Q: What does r²SCAN+rVV10 give for CdSmCsSe3 in Cmcm, #63 (at 300 K)?
A: The cubic anharmonic force as a percentage of the harmonic force at classical thermal displacements is 21, the Γ_4ph as a percentage of Γ_total for heat-carrying phonons is 16 and the percentage of lattice thermal conductivity from wave-like tunnelling is 7.

Task: estimate the r2SCAN result for CoS in P63/m.
Answer: PDOS(E_F) of cobalt 3d orbitals per eV per atom of Co 0.51 and PDOS(E_F) of sulfur 3p orbitals per eV per atom of S 0.17

Q: What does r2SCAN give for SnV6P in Pm-3, #200?
A: The intraband plasma frequency is 3.14 eV, the r.m.s. Fermi speed is 2.54 ×10⁵ m/s and the ρ_0λ product is 14.8 ×10⁻¹⁶ Ω m².

Q: What does r2SCAN give for Al2RhY in Cmcm, #63?
A: The Al NQCC (absolute value) is 8.10 MHz and the maximum aluminum nuclear quadrupole resonance (NQR) frequency is 2.41 MHz.

Q: What does optB86b-vdW give for Pt2Mo-type Ni2V?
A: The atomic volume is 11.2 Å3/atom.
Experiment gives it a volume of 11.57 Å³/atom (diffraction).

Task: estimate the r²SCAN+rVV10 result for 121Sb Mössbauer spectroscopy of In3SbS6 in P2_1/m, #11.
Answer: Sb IS vs. InSb -7.18 mm/s, Sb quadrupole coupling constant 6.72 mm/s, V_zz at the Sb nucleus -15.3 ×10²¹ V/m² and quadrupole asymmetry parameter for antimony 0.04

Task: estimate the r²SCAN+rVV10 result for La3SbAsN in P2_1/m, #11.
Answer: V_zz at the Sb nucleus 11.2 ×10²¹ V/m², quadrupole asymmetry parameter for antimony 0.15, Sb NQCC (absolute value) 148 MHz, maximum antimony nuclear quadrupole resonance (NQR) frequency 44.1 MHz, V_zz at the As nucleus 1.87 ×10²¹ V/m² and quadrupole asymmetry parameter for arsenic 0.50

Q: What does LC-ωPBE give for SiS2 in C2, #5?
A: The calculated direct band gap is 9.525 eV.